Computed values

Within MS0, the Ta-V-Pt compound TaV₃Pt₄ [No. 25] is found to have a V/N of 14.7 Å³ per atom. In2Ga3As2Sb3 [R3m] was studied in SevenNet-0 (machine-learned potential), where its V/N equals 29.9 Å³ per atom. Within r²SCAN, the V-Fe-Co compound VFe₄Co [No. 123] is found to have a V/N of 11.8 Å³ per atom. Zn4Cu3 [I4/mmm] was studied in r²SCAN, where its V/N equals 12.7 Å³ per atom. Within MACE-MPA-0 (machine-learned potential), bcc gold is found to have a V/N of 18.2 Å³ per atom. Experiment gives Au (Fm-3m) a volume of 16.96 Å³/atom (diffraction). Within r2SCAN+rVV10, BaAg2AuBr8 [P-1] is found to have a V/N of 30.9 Å³ per atom. the Sm-Rh-Ga compound Sm₂Rh₃Ga₉ [No. 63] was studied in r²SCAN, where its V/N equals 16.8 Å³ per atom. Within PET-OMat-S (machine-learned potential), the Cs-Rb-Cd-Pb compound CsRbCdPb [No. 40] is found to have a V/N of 47.9 Å³ per atom. strontium lanthanum oxide (SrLaO₄) [No. 8] (+1.5% biaxial strain in the (100) plane) was studied in PET-OMat-S (machine-learned potential), where its V/N equals 17.0 Å³ per atom. Within r²SCAN, the Ti-W-Al compound Ti₃WAl₂ [No. 123] is found to have a V/N of 16.1 Å³ per atom. ordered In₀.₆Al₀.₄N [No. 44] was studied in GGA-PBEsol, where its V/N equals 13.3 Å³ per atom. Ti5Mn7 [P-3m1] was studied in r²SCAN, where its V/N equals 14.3 Å³ per atom. Within MS0, the Hf-Ti-Fe compound HfTi₂Fe [No. 71] is found to have a V/N of 16.0 Å³ per atom. the La-Y-Ru compound La₃YRu₂ [No. 12] was studied in r²SCAN, where its V/N equals 28.8 Å³ per atom. Within vdW-DF2, Cl₅HSi₂ [No. 14] (at 1 GPa) is found to have a V/N of 24.4 Å³ per atom. Within r2SCAN+rVV10, thorium osmium bromide (Th₄Os₂Br₃) [No. 164] is found to have a V/N of 29.7 Å³ per atom. the Sr-La-Cu-In compound SrLaCuIn [No. 216] was studied in vdW-DF, where its V/N equals 30.6 Å³ per atom. Within r²SCAN, barium lead manganese oxide (Ba₇PbMn₆O₂₀) [No. 8] is found to have a V/N of 13.9 Å³ per atom. Within r2SCAN+rVV10, indium zirconium chloride (In₃ZrCl₇) [No. 8] is found to have a V/N of 30.6 Å³ per atom. BaCaGaO₆Ru [No. 216] was studied in rVV10 (remark: not the ground state), where its V/N equals 12.6 Å³ per atom. Within HISS, the Ti-Co-Ni-Al compound Ti₂Co₅NiAl₄ [No. 139] (+0.5% uniaxial strain along [001]) (remark: doubtful: the cells may differ in a second way, such as a distortion that only some of them made, so their differences needn't come from the stated change) is found to have a V/N of 11.5 Å³ per atom. Within r2SCAN+rVV10, potassium copper selenide (KCuSe₄) [No. 19] is found to have a V/N of 25.1 Å³ per atom. gold gallium selenide (AuGaSe₂) [No. 121] was studied in rVV10, where its V/N equals 27.5 Å³ per atom. ytterbium nickel silicide (YbNi₂Si₂) [No. 139] (+0.75% biaxial strain in the (100) plane) was studied in r²SCAN, where its V/N equals 14.8 Å³ per atom. the Zr-Mn-Ga compound ZrMn₄Ga₈ [No. 139] was studied in r²SCAN, where its V/N equals 15.0 Å³ per atom. the Hf-Zr-Au-In compound HfZrAuIn [No. 99] was studied in r²SCAN, where its V/N equals 20.4 Å³ per atom. Within r2SCAN+rVV10, barium platinum oxide (Ba₄PtO) [No. 15] is found to have a V/N of 40.9 Å³ per atom. Within HSEsol, Ca5Ag12CdTe12 [P-1] is found to have a V/N of 26.5 Å³ per atom. Within r²SCAN, CaGa₂O₄ (calcium gallate) [No. 33] is found to have a V/N of 13.0 Å³ per atom. Measurements on it find a volume of 12.69 Å³/atom (diffraction). the Zr-Sn compound ZrSn₂ [No. 180] was studied in r²SCAN, where its V/N equals 22.8 Å³ per atom. Within r²SCAN, α-uranium(VI) oxide [No. 164] is found to have a V/N of 12.8 Å³ per atom. When UO3 (Pm-3m) is measured, the volume is 18.06 Å³/atom (diffraction). Within GGA-PBEsol, the Hf-Mn-Ga compound HfMnGa [No. 107] is found to have a V/N of 15.0 Å³ per atom.